r2SCAN gives SrFeRhAs2 in I-4m2 a crystal density of 6.62 g/cc.
r2SCAN predicts that BaHfGe2O7 in C2 has an electronic part of the relative permittivity (εel) of 3.48, an ε0 − ε∞ of 9.69, an index of refraction of 1.86, a Δn of 0.056, a normal-incidence reflectance below the band gap of 0.091 and an electronic polarisability of 17.1 Å³ per formula unit.
HSE06 gives monoclinic ZnCdSSe in Cm, no. 8 a crystal density of 4.939 g/cc, an avg. NN distance rNN of 2.437 angstrom, a unit-cell edge length a of 15.18 angstrom, a cell parameter along the b axis of 4.071 angstrom, a unit-cell edge length c of 7.112 angstrom and a β (conventional cell) of 117.9 °.
r2SCAN+rVV10 shifted to the HSE06 gap gives cubic Li3VSe4 in P-43m, no. 215 a n∞ of 2.14, an electronic part of the relative permittivity (εel) of 4.56, a refractive index at 589 nm of 2.34, an energy at which direct absorption first reaches 1 per micrometre of 2.97 eV, a calculated absorption onset energy minus bandgap of 0.52 eV and an energy at which direct absorption first reaches 10 per micrometre of 3.00 eV.
r2SCAN+rVV10 predicts that monoclinic Co2SeS in P2, no. 3 has a calculated energy gap of 0.00 eV.
r2SCAN with hybrid band edges gives the interface between amorphous Al2O3 and Ga2AsP (remark: a learned potential made the glass; this method failed its lab check) an electron tunneling barrier of 2.061 eV and a hole tunneling barrier of 3.374 eV.
r2SCAN gives orthorhombic SrCu2GeSe4 in Ama2, no. 40 (at T = 300 K) an ω at 50% κph accumulation (100 nm grains) of 36 cm⁻¹ and an ω at 90% κph accumulation (100 nm grains) of 74 cm⁻¹.
r2SCAN+U gives monoclinic Mn3Si3O10 in C2/c, no. 15 a volume per atom of 11.8 Å³/atom.
r2SCAN gives indium monotelluride-II a phonon cutoff energy of 15 meV.
r2SCAN gives Mn6FeCo5 in Immm a modulus of rigidity of 105 GPa and a Young's modulus E of 261 GPa.
r2SCAN predicts that rhombohedral Hf2RhAl3 in R-3m, no. 166 has an ε2 at 3 eV excluding the intraband (Drude) term of 9.9 and an ε2 at 5 eV excluding the intraband (Drude) term of 9.9.
HSE06+SOC predicts that monoclinic InTeS in P21/c, no. 14 has a σ3/τ (undoped, 300 K) of 0.00053 ×10¹⁸ per Ω m s, a σ3/τ (undoped, 600 K) of 0.12 ×10¹⁸ per Ω m s and a σ3/τ (undoped, 900 K) of 0.89 ×10¹⁸ per Ω m s.
r2SCAN gives orthorhombic Zr3Ni2Ga6 in Pmmn, no. 59 a ρλ product along the least favorable axis of 47.2 ×10⁻¹⁶ Ω m².
r2SCAN predicts that BaNiPb3 in I4mm (on the lattice of BaPdPb3) has an avg. NN distance rNN of 2.888 angstrom and a ⟨d⟩ from the Ni site to its 5 NNs of 2.715 angstrom.
r2SCAN predicts that hexagonal ZrCo6P4 in P-6m2, no. 187 ((10-10) plane strained biaxially by -1.2%) has a unit-cell edge length c of 3.407 angstrom, a crystal density of 7.734 g/cc, an avg. NN distance rNN of 2.232 angstrom, a shortest bond length from P to its first coordination sphere of 2.155 angstrom, a longest P bond length in the first coordination shell of 2.309 angstrom and a lattice strain perpendicular to the (10-10) planes of 0.975 %.
PET-OMat-S (machine-learned potential) predicts that tetragonal ZnGa2GeN4 in I-42m, no. 121 has a bulk modulus B of 163 GPa.
HSE06 gives the Mg_Ti-V_O complex in anatase (titanium dioxide) (remark: shallow levels aren't counted) a minimum stable defect charge q of 0 e.
r2SCAN gives Zr4AuC2P in P-6m2 a bulk modulus B of 166 GPa.
When MgSiN2 (Pna21) is measured, the shear modulus is 113 GPa (powder) and the Young's modulus is 281 GPa (powder). r2SCAN+rVV10 predicts that orthorhombic MgSiN2 in Pna21 has a modulus of rigidity of 113 GPa and a Young's modulus E of 283 GPa.
r2SCAN with HSE06 band edges gives a Sb_La center in orthorhombic LaSb3O9 in Cmcm, no. 63 (in the growth environment that most promotes this defect) (remark: further charges may be stable) a defect formation energy ΔHD,q (q = +1, EF = EV) of 0.81 eV and a defect formation energy ΔHD,q (q = 0, EF = EV) of 0.81 eV.
HSE03 predicts that orthorhombic ScPt2Ga in Cmcm, no. 63 has a volume per atom of 16.6 Å³/atom.
r2SCAN gives cubic CuZnSb in F-43m, no. 216 an ε2 at 0.5 eV excluding the intraband (Drude) term of 8.1, an ε2 at 0.75 eV excluding the intraband (Drude) term of 1.5, an ε2 at 1 eV excluding the intraband (Drude) term of 10, an ε2 at 1.25 eV excluding the intraband (Drude) term of 4.4, an ε2 at 1.5 eV excluding the intraband (Drude) term of 11 and an ε2 at 2 eV excluding the intraband (Drude) term of 21.
r2SCAN predicts that monoclinic Na2AcIrO6 in P21/c, no. 14 has an electron occupation of the 6d subshell per actinium atom of 1.1, a DOS-weighted average of E − E_VBM over occupied Ac 6d states of -3.06 eV, an electron occupation of the 5f subshell per actinium atom of 0.5, a DOS-weighted average of E − E_VBM over occupied Ac 5f states of -2.43 eV, an electron occupation of the 5d subshell per iridium atom of 5.8 and a DOS-weighted average of E − E_VBM over occupied Ir 5d states of -5.61 eV.
r2SCAN predicts that Cu5Ge in C2/m has a single-crystal elastic constant C46 of 1.7 GPa.